DFT results

r2SCAN meta-GGA predicts that Ca2In on GaN(10-10) has an interface energy of 0.29 J/m².

r2SCAN+rVV10 predicts that orthorhombic LaLuO3(111) on top of hexagonal AlN(10-10) has a work of separation of 2.28 J/m², a shortest distance across of 1.75 Å and an interface dipole of -1.74 eV.

r2SCAN meta-GGA predicts that orthorhombic HMoNaO5Zn in Pnma, no. 62 (remark: has imaginary modes; without LO-TO splitting) has a top optical phonon of 3513 cm⁻¹.

r2SCAN+rVV10 predicts that W(100) (Im-3m) on top of orthorhombic Cu2ZnSiS4(110) (remark: this method failed a lab check: work of separation) has a work of separation of 2.45 J/m².

Experiment gives NaO3V (Cc) a volume of 13.74 Å³/atom (diffraction). HSE06+D3 predicts that α-NaO3V in C2/c, no. 15 has a volume of 13.3 Å³ per atom.

r2SCAN meta-GGA predicts that orthorhombic CTiZr in Imma, no. 74 has a volume of 15.4 Å³ per atom.

r2SCAN meta-GGA predicts that hexagonal Mg14SiZn in P-6m2, no. 187 has an electrons per atom (filled shells, Zn 3d) of 10, a band centre from the Fermi level (filled shells, Zn 3d) of -7.40 eV, an electrons per atom (filled shells, Si 3p) of 4.0 and a band centre from the Fermi level (filled shells, Si 3p) of -2.78 eV.

r2SCAN+D3(BJ)-ATM+SOC gives the (110) face of tetragonal Ru5Si4Ta in P4/mmm, no. 123 (slab thickness = 8.2 Å) a work function of 4.78 eV.

r2SCAN+U gives tetragonal CrF7Rb3 in P4/mbm, no. 127 an energy above hull of 2 meV/atom and a density of 3.87 g/cm³.

r2SCAN meta-GGA gives orthorhombic NbO4S3Sm3 in Pna21, no. 33 a mean Bader charge (Sm) of 2.11 e, a mean Bader charge (Nb) of 2.64 e, a mean Bader charge (O) of -1.28 e and a mean Bader charge (S) of -1.28 e.

r2SCAN+rVV10 shifted to the HSE06 gap predicts that trigonal Cl6LiReTl in P-31c, no. 163 has a refractive index at 589 nm (across c) of 2.00 and a refractive index at 589 nm (along c) of 2.05.

HSE06+D3(BJ) gives trigonal Hf2Se3Te in P3m1, no. 156 ([1-100] axis strained uniaxially by -2.25%) a volume of 24.4 Å³ per atom.

vdW-DF-cx predicts that tetragonal CoNi3Ru6 in P4mm, no. 99 (remark: doubtful) has a net moment of 0.09 μB per atom.

r2SCAN+rVV10 shifted to the HSE06 gap predicts that monoclinic Cs6OS2 in P21/c, no. 14 has a refractive index at long wavelengths of 2.00, an electronic permittivity of 4.00, a refractive index at 589 nm of 2.11, a birefringence at long wavelengths of 0.013, a birefringence at 589 nm of 0.020 and a Abbe number of 12.

optB88-vdW predicts that trigonal K6OSe2 in P-3m1, no. 164 has a mean electron mass of 0.30 electron masses.

r2SCAN meta-GGA predicts that cubic AlBa2NbO6 in Fm-3m, no. 225 has a shear modulus of 105 GPa and a Young's modulus of 262 GPa.

r2SCAN+rVV10 gives triclinic C9H9BrN2O4 in P-1, no. 2 an electrons per atom (filled shells, C 2p) of 2.5, a band centre from the valence band top (filled shells, C 2p) of -5.55 eV, an electrons per atom (filled shells, H 1s) of 0.6, a band centre from the valence band top (filled shells, H 1s) of -6.86 eV, an electrons per atom (filled shells, O 2p) of 4.7 and a band centre from the valence band top (filled shells, O 2p) of -3.68 eV.

HSE06 hybrid DFT predicts that vacancy-ordered double perovskite Cl6Rb2Ti in Fm-3m, no. 225 has a calculated band gap of 3.60 eV.

r2SCAN meta-GGA gives ScCoAl in Pnma a resistivity times mean free path along worst axis of 47.8 ×10⁻¹⁶ Ω m².

r2SCAN+rVV10 with HSE06 band edges gives a fluorine-for-tellurium substitution in monoclinic BiInS2Te in P21/m, no. 11 (at the defect's most favorable μ limit) a formation energy with Fermi level at valence band top (charge +1) of -0.47 eV and a formation energy with Fermi level at valence band top (charge -1) of 1.90 eV.

r2SCAN meta-GGA predicts that monoclinic LaS6Sc3 in P21/m, no. 11 (T = 600 K) has a frequency below which heat is carried (50%) of 59 cm-1 and a frequency below which heat is carried (90%) of 167 cm-1.

r2SCAN meta-GGA predicts that Ni3Ge on GaP(001) has an interface energy of 1.05 J/m².

r2SCAN meta-GGA predicts that orthorhombic GeSi2Sn in Imm2, no. 44 has a density of 4.275 g/cm³, a mean distance to the nearest neighbour of 2.459 Å, a lattice constant a of 4.053 Å, a lattice constant b of 13.43 Å, a lattice constant c of 7.065 Å and a mean distance from Si to its 4 nearest neighbours of 2.453 Å.

r2SCAN meta-GGA gives tetragonal CuNiZn2 in P4/mmm, no. 123 an interband ε2 (0.5 eV) of 45, an interband ε2 (0.75 eV) of 27, an interband ε2 (1 eV) of 19, an interband ε2 (1.25 eV) of 14, an interband ε2 (1.5 eV) of 13 and an interband ε2 (2 eV) of 9.2.

r2SCAN+U gives FeInTeO6 in P42nm an energy above hull of 25 meV/atom, a density of 6.28 g/cm³ and a formation energy with spin-orbit coupling of -1.560 eV/atom.

r2SCAN+rVV10 predicts that Rb3PaPu2Te6 in C2/m has a volume of 38.7 Å³ per atom.

RPA+ on HSE06's orbitals gives migration of the boron interstitial in O2Si (α-quartz, charge state +3) (remark: this method missed its lab check) a migration barrier (along [0 0 1]) of 0.73 eV.

rev-vdW-DF2 gives a silicon-for-indium substitution in chalcopyrite AgInS2 (1 out of 8) (remark: doubtful: it includes the strain energy of another functional's geometry) a substitution energy of 0.72 eV.

r2SCAN meta-GGA predicts that ZnGa36N36 in P3m1 (no spin) has a density of 6.10 g/cm³ and a cohesive energy of 4.33 eV/atom.

PET-OMat-S (machine-learned potential) gives InGaS2Se in Cm a volume of 26.3 Å³ per atom.

r2SCAN meta-GGA gives ZnTiNb2O8 in P2 a largest longitudinal e of 4.20 C/m², a size of hydrostatic d of 1.2 pC/N, a largest longitudinal g of 30.5 mV m/N and a largest clamped film e31f of 6.00 C/m².

r2SCAN+U+rVV10 predicts that monoclinic Br6CdK2Mn in P21/c, no. 14 has an energy above hull of 25 meV/atom and a density of 4.11 g/cm³.